Computed values

Formula	Space group	Theory	Remark	Result	experimental value
tetragonal AlPSe4	I-4	r²SCAN	-	calculated Eg^dir 2.00 eV	-
orthorhombic SrAlO(BO3)	Pccn	r²SCAN	-	calculated Eg^dir 5.37 eV	-
orthorhombic terbium orthoferrite	Pnma	HSE	4f levels left out	calculated Eg^dir 3.64 eV	-
monoclinic K2BaThSe4	P2/m	HSE	-	calculated Eg^dir 2.72 eV; calculated electronic band gap Eg with SOC included 2.63 eV; calculated direct gap Eg,dir with spin-orbit coupling included 2.63 eV	-
monoclinic GeRuTe	P21/c	HSE	-	calculated Eg^dir 1.00 eV; calculated electronic band gap Eg with SOC included 0.79 eV; calculated direct gap Eg,dir with spin-orbit coupling included 1.01 eV	-
WMoF6	R-3	r2SCAN+U	-	calculated Eg^dir 4.09 eV; calculated electronic band gap Eg with SOC included 3.63 eV	-
orthorhombic copper germanium sulphide	Imm2	HSE	-	calculated Eg^dir 0.75 eV; calculated electronic band gap Eg with SOC included 0.75 eV; D_calc 4.39 g cm⁻³; energy relative to competing phases 6 meV/atom	Cu2GeS3 (Cc): band gap 1.65 eV (powder, 295 K, quantum-efficiency edge), band gap 1.59 eV (exciton photoluminescence); Cu2GeS3 (α, tetragonal): density 4.34 g/cm³ (experimental)
monoclinic RbTiCl4	C2/c	HSE	-	calculated Eg^dir 2.71 eV	-
cubic dilithium sulfide	-	HSE	-	calculated Eg^dir 5.35 eV	-
wolframite-type scandium orthotantalate	-	r2SCANh	-	calculated Eg^dir 5.59 eV; D_calc 6.93 g cm⁻³; energy relative to competing phases -76 meV/atom	-
Cs4AuIBr2	P2/m	r2SCAN+rVV10	-	calculated Eg^dir 3.71 eV; calculated electronic band gap Eg with SOC included 3.57 eV	-
monoclinic Cs2NaAsS4	C2/m	HSE	-	calculated Eg^dir 3.10 eV; calculated electronic band gap Eg with SOC included 3.10 eV	-
orthorhombic Y2Ni2O5	Cmcm	r2SCAN+U	-	calculated Eg^dir 3.65 eV	-
monoclinic FeH3C4PO4	Cc	HSE	-	calculated Eg^dir 4.86 eV; calculated electronic band gap Eg with SOC included 4.81 eV	-
monoclinic Ca3Cd2O5	C2/m	HSE	-	calculated Eg^dir 3.43 eV; calculated electronic band gap Eg with SOC included 3.10 eV	-
triclinic ordered Li2MgGe0.5Si1.5Te2S4	P1	HSE	-	calculated Eg^dir 2.70 eV; calculated electronic band gap Eg with SOC included 2.51 eV	-